First-principles data

RhGe (space group Pnma)
functional: r²SCAN
computed bandgap: 0.00 eV
observed: band gap 0 eV (B31 (MnP type), a metal, no gap)

Th2SiTe2 (space group P-3m1)
functional: HSE06
computed bandgap: 0.19 eV

Ca2YInS4 (space group Cmmm)
functional: HSEsol
computed bandgap: 1.10 eV

GeSnS$_{3}$Se (space group P3m1), (0001) plane strained biaxially by -3%
functional: HSE06
remark: doubtful: the step to a band edge, which was taken from another method's bands, may not hold here
computed bandgap: 0.21 eV

CoGa$_{3}$ (space group P4/mmm)
functional: vdW-DF-C09
computed bandgap: 0.00 eV
observed: CoGa3 (tetragonal, P42/mnm): band gap 0 eV (a metal, no gap)

AgBiSe$_{2}$ (space group I4$_{1}$/amd)
functional: HSE06
computed bandgap: 0.37 eV
observed: AgBiSe2 (P-3m1): band gap 0.6 eV (at an unstated temperature)

D019 Mg$_{3}$Sn
functional: r²SCAN
computed bandgap: 0.00 eV

3R-GaSe
functional: HSE06@PBE
computed bandgap: 1.37 eV
observed: band gap 2.0 eV

CaMgS$_{2}$ (space group P4/mmm)
functional: HSE06@PBE
computed bandgap: 3.25 eV

LiSrBi (space group P6$_{3}$/mmc)
functional: HSE06
computed bandgap: 1.16 eV

LiUF$_{6}$ (space group R-3)
functional: r2SCAN+rVV10
computed bandgap: 2.08 eV

Li8Te3O (space group Pm-3m)
functional: HSE06@PBE
computed bandgap: 2.23 eV